- lanthanum nickel germanide LaNi5Ge2 (Immm): r2SCAN shear modulus 51 GPa, Young's modulus 137 GPa
- lanthanum copper oxide LaCu7O12 (Im-3), (211)-oriented surface, O-terminated, with LaCu3 beneath, from the bulk band edges: r2SCAN surface ionization energy 4.82 eV
- intermetallic Hf3Ni2RhAl3 (P-62m): r2SCAN electrons per atom (filled shells, Hf 5d) 3.0, band centre from the Fermi level (filled shells, Hf 5d) -2.47 eV, electrons per atom (filled shells, Ni 3d) 8.8, band centre from the Fermi level (filled shells, Ni 3d) -2.41 eV, electrons per atom (filled shells, Rh 4d) 8.5, band centre from the Fermi level (filled shells, Rh 4d) -3.19 eV
- yttrium osmium chloride Y4OsCl4 (C2/c): r²SCAN+rVV10 shifted to the HSE06 gap refractive index at 589 nm (along b) 3.20, refractive index at 589 nm (nearly perpendicular to the bc plane) 3.27, refractive index at 589 nm (at 7° from c) 4.08
- rubidium calcium copper chloride Rb2CaCu2Cl6 (C2/m): r²SCAN+rVV10 nearest neighbours (Cu–Cl) 2.22 Å, nearest neighbours (Ca–Cl) 2.70 Å, nearest neighbours (Rb–Cl) 3.28 Å
- strontium lanthanum gold telluride SrLaAuTe3 (Cmcm): r²SCAN+rVV10 electrons per atom (filled shells, La 5d) 2.0, electrons per atom (filled shells, La 4f) 0.2, band centre from the valence band top (filled shells, La 4f) -1.32 eV, electrons per atom (filled shells, Au 5d) 9.8, band centre from the valence band top (filled shells, Au 5d) -4.02 eV, electrons per atom (filled shells, Te 5s) 1.8
- chromium selenide CrSe2 (Cmcm): PBEsol+DMFT largest lasting moment of a d shell in the paramagnet 0.267 μB, largest instantaneous moment of a d shell 2.134 μB
- BaHfGe2O7 (C2): r2SCAN largest longitudinal e 0.42 C/m², largest longitudinal d 4.9 pC/N, largest shear d 14.7 pC/N, size of hydrostatic d 3.6 pC/N, largest longitudinal g 42.4 mV m/N, largest thickness coupling k2 1.5 %
- ordered Ge0.4Si0.6C (Imm2): r²SCAN+rVV10 volume 12.3 Å³/atom
- ordered PtIn0.5Ga0.5 (Pmmn): r2SCAN field gradient Vzz (In) 8.51 ×10²¹ V/m², field gradient's asymmetry (In) 0.71, quadrupole coupling size (In) 159 MHz, highest NQR line (In) 25.3 MHz, field gradient Vzz (Ga) -4.23 ×10²¹ V/m², field gradient's asymmetry (Ga) 0.12
- EuB4O7 (Pmn21): r2SCAN mean on site force constant (Eu) 110 N/m, mean on site force constant (B) 505 N/m, mean on site force constant (O) 417 N/m
- barium silver chloride BaAg2Cl6 (Immm): HSE06 calculated band gap 0.00 eV
- alpha-SnO (P4/nmm), F on O's site next to F on O's site: HSE06 binding energy (positive if they attract) (Fermi level at the valence band's top) -0.14 eV, binding energy (positive if they attract) (Fermi level at mid-gap) -0.14 eV, binding energy (positive if they attract) (Fermi level at the conduction band's bottom) -0.14 eV, binding energy (positive if they attract) (between neutral defects) -0.14 eV
- Cr2(SO4)3 (R-3): r²SCAN+U and HSE06 electronic permittivity 2.92, ionic permittivity 3.20, refractive index 1.71, birefringence 0.001, reflectance below the gap 0.069, electronic polarisability 19.7 Å³ per formula unit
- Si2CGe (P3m1): r2SCAN volume 15.2 Å³/atom
- As2Se2S (R3m), hole-type charge carriers: r²SCAN + spin-orbit coupling (remark: The undoped crystal's own electrons and holes change the coefficient by 10 μV/K or more up to 10¹⁸ per cm³ at 600 K and up to 10¹⁹ at 900 K, and the second set's often at heavier doping and lower temperature too. Those values hang on the gap, and on giving electrons and holes the same relaxation time. r2SCAN usually makes a gap too narrow. HSE06 gives these bands a gap of 0.97 eV) Seebeck coefficient at 900 K (doping 1e+19 per cm³) 451 μV/K, Seebeck coefficient at 900 K (doping 1e+20 per cm³) 345 μV/K, Seebeck coefficient at 900 K (doping 1e+21 per cm³) 159 μV/K
- Y2ScIn3Te6 (C2/m), electrons: r²SCAN + spin-orbit coupling (remark: The undoped crystal's own electrons and holes change the coefficient by 10 μV/K or more up to 10²⁰ per cm³ at 300 K, up to 10²¹ at 600 K and up to 10²¹ at 900 K, and the second set's often at heavier doping and lower temperature too. Those values hang on the overlap, and on giving electrons and holes the same relaxation time. r2SCAN can close a real gap. HSE06 gives these bands no gap) Seebeck coefficient at 600 K (doping 1e+18 per cm³) -14 μV/K, Seebeck coefficient at 600 K (doping 1e+19 per cm³) -21 μV/K, Seebeck coefficient at 600 K (doping 1e+20 per cm³) -70 μV/K, Seebeck coefficient at 600 K (doping 1e+21 per cm³) -88 μV/K
- silver indium bismuth iodide AgIn2BiI6 (R3): vdW-DF3-opt2 hole mass (harmonic mean over directions) 0.986 m_e
- MgNiPtZn (F-43m): MACE-MPA-0 (machine-learned potential) formation energy -0.47 eV/atom
- rutile MnF2: r²SCAN+rVV10 volume 12.9 Å³/atom [expt.: volume = 13.11 Å³/atom (diffraction)]
- zinc-blende GaSb (F-43m), Te on Sb's site next to Zn on Ga's site: HSE06 net spin moment (charge 0) 0 μB
- barium zirconium phosphide BaZrP (P4/nmm): r²SCAN+rVV10 states at the Fermi level 0.48 per eV per atom
- Na2ZnGe2S6 (Cc): HSE06 (remark: it relaxed far from the starting structure) calculated band gap 3.53 eV [expt.: band gap = 3.25 eV]
- zirconium gold germanide Zr3Au4Ge4 (Pm): r2SCAN nearest neighbours (Au–Ge) 2.48 Å, nearest neighbours (Zr–Ge) 2.68 Å
- rubidium copper tin fluoride RbCu2SnF8 (P-1): r²SCAN+U field gradient Vzz (Rb) 7.12 ×10²¹ V/m², field gradient's asymmetry (Rb) 0.93, quadrupole coupling size (Rb) 23.0 MHz, highest NQR line (Rb) 13.0 MHz, field gradient Vzz (Cu) -6.87 ×10²¹ V/m², field gradient's asymmetry (Cu) 0.92
- strontium scandium hafnium arsenide Sr3ScHf2As6 (C2/m): r²SCAN+rVV10 interband ε2 (3 eV) 5.9, interband ε2 (5 eV) 9.4
- C14H16S4 (P-1): r²SCAN+rVV10 mean Bader basin volume (C) 9.3 Å³, mean Bader basin volume (H) 6.7 Å³, mean Bader basin volume (S) 22.7 Å³
- yttrium zinc telluride Y5ZnTe4 (I4/m): r²SCAN+rVV10 resistivity times mean free path along worst axis 44.5 ×10⁻¹⁶ Ω m²
- intermetallic CaNi2Cu (R-3m): r2SCAN nearest neighbours (Ni–Cu) 2.44 Å, nearest neighbours (Ca–Ni) 2.86 Å, nearest neighbours (Ca–Cu) 2.88 Å
- sodium neodymium bismuth sulfide Na2NdBiS4 (P2/m): r2SCAN (remark: 4f levels left out) energy above hull 0.0 meV/atom, density 4.53 g/cm³, formation energy with spin-orbit coupling -1.441 eV/atom
- SnW2O8 (P-3m1): LDA+U (remark: doubtful) electron effective mass 2.49 m_e
- MgSnSi2O6, sheet: HSE06+D3 lattice constant a 4.744 Å, mean distance to the nearest neighbour 1.823 Å, height between the outermost atoms 3.582 Å